Simulation summary

With DFT-PBE, we obtain for OsNa₂C₂ [P3̄m1, trigonal] a V/N of 19.3 Å³/atom.
Calculations on AlInMgF₆ [Imma, orthorhombic] (spin-restricted) with DFT (r2SCAN) yield a theoretical density of 3.73 g/cc and an atomization energy per atom of 4.85 eV per atom.
With DFT (r2SCAN), we obtain for In₃Au₂PtSc₃ [P6̄2m, hexagonal] (spin-restricted) a bulk modulus of 109 GPa.
With a hybrid's calculation of manganese's light (HSE06 ΔSCF on r2SCAN+U's structure, scaled to measurement), we obtain for Mg₃B₂O₆ [Pnnm, orthorhombic] a Mn²⁺ emission energy of 1.83 eV.